DFT results

crystal, space group, case, functional, mean atomic volume [Å3/atom], expt.
WSi, #221, -, r2SCAN, 14.0, -
half-Heusler LiMgP, F-43m, -, LAK, 17.8, -
BiAgLi2O4, #10, -, r2SCAN, 14.5, -
Hf4SbTe3, #187, -, LDA, 22.3, -
rock-salt SrS, Fm-3m, +2.4% uniaxial strain along [111], optB88-vdW, 28.0, unstrained SrS (Fm-3m): volume = 27.14 Å³/atom (diffraction)
3C-SiC, #216, -3% [001] uniaxial strain, Tersoff (force field), 10.2, unstrained SiC (F-43m): volume = 10.35 Å³/atom (diffraction)
TiGeSi4O12, I-4, -, r2SCAN, 20.3, -
Ni4GeSi3, #6, -, r2SCAN, 12.2, -